First-principles data

NiNb2Sb (P2_1/m) by DFT (PBEsol) => elastic-constant Debye temperature TD 292.0 K
Ni4AlGaSi2Ge4 (P1), 1 + 1 superlattice by PET-OMat-S (machine-learned potential) => elastic-constant Debye temperature TD 439.6 K
Ta3Co (P4/mmm) by DFT (PBEsol) => elastic-constant Debye temperature TD 259.4 K
PdLaSi2 (Cmcm) by DFT (PBEsol) => elastic-constant Debye temperature TD 365.0 K
RbCsSe (P4/nmm) by DFT (PBEsol) => elastic-constant Debye temperature TD 117.2 K
BaZnF5 (C2/c) by DFT (PBEsol) => elastic-constant Debye temperature TD 252.6 K
InGa3AlN5 (Imm2) by PET-OMat-S (machine-learned potential) => elastic-constant Debye temperature TD 581.2 K
AuPtLaAl (R3m) by DFT (PBEsol) => elastic-constant Debye temperature TD 193.6 K
PdPtMg2 (P4/mmm) by HSE12s => elastic-constant Debye temperature TD 327.1 K
W8MoTa (P-1) by DFT (PBEsol) => elastic-constant Debye temperature TD 376.4 K
MoAs (P6_3/mmc) by hybrid DFT (HSE06) => elastic-constant Debye temperature TD 513.3 K
CsAg2Cl2I (P21/m) by DFT (PBEsol) => elastic-constant Debye temperature TD 96.23 K
VYN2 (R-3m) by DFT (PBEsol) => elastic-constant Debye temperature TD 727.6 K
Hf5C4O (Immm) by DFT (PBEsol) => elastic-constant Debye temperature TD 534.0 K
Ru3Cu3NbTa2Ti3 (Cmm2) by DFT (PBEsol) => elastic-constant Debye temperature TD 358.0 K
AlScFe6N (P4mm), m/n superlattice, m = 1, n = 1 by MACE-MPA-0 (machine-learned potential) (remark: doubtful: it relaxed to a cell whose proportions differ from the given one's by over 8%) => elastic-constant Debye temperature TD 440.9 K
AlZn2CuS4 (I-4) by DFT (PBEsol) => elastic-constant Debye temperature TD 378.2 K
BaPbSO6 (P312) by DFT (LDA) => elastic-constant Debye temperature TD 341.0 K
Na2K3RbP2 (P3m1) by DFT (PBEsol) => elastic-constant Debye temperature TD 239.6 K
GaAlCd4Mg2 (Amm2), m/n superlattice, m = 1, n = 1 by PET-OMAD-S (machine-learned potential) => elastic-constant Debye temperature TD 159.2 K
ordered Cd0.2Zn0.8S (R3m) by DFT (PBEsol) => elastic-constant Debye temperature TD 316.9 K
Ga2Al3As4Sb (Imm2) by PET-MAD-S 1.6 (machine-learned potential) => elastic-constant Debye temperature TD 334.1 K
Heusler GaMnCo2 (Fm-3m) by SevenNet-l3i5 (machine-learned potential) => elastic-constant Debye temperature TD 364.8 K [experiment: Debye temperature = 360 K (L21 full Heusler, single crystal, calorimetric, specific heat)]
Sr2H2O2ClBr (P3m1) by DFT (PBEsol) => elastic-constant Debye temperature TD 260.4 K
LaAcAg2Se4 (P2/m) by hybrid DFT (HSE06) => elastic-constant Debye temperature TD 138.4 K
Ni3Cu4Mo (Pmm2) by DFT (r2SCAN) => elastic-constant Debye temperature TD 379.7 K
CdNaRbTe2 (I-4m2) by DFT (PBEsol) => elastic-constant Debye temperature TD 137.9 K
CaPbHgO2Cl2 (Cm) by hybrid DFT (HSE06) => elastic-constant Debye temperature TD 199.9 K
NaBrI6 (R-3m) by DFT (PBEsol) => elastic-constant Debye temperature TD 109.6 K
CuAuRb2Se2 (C2/m) by DFT (r2SCAN) => elastic-constant Debye temperature TD 127.4 K
HfRuFeAl (F-43m) by DFT (PBEsol) => elastic-constant Debye temperature TD 404.6 K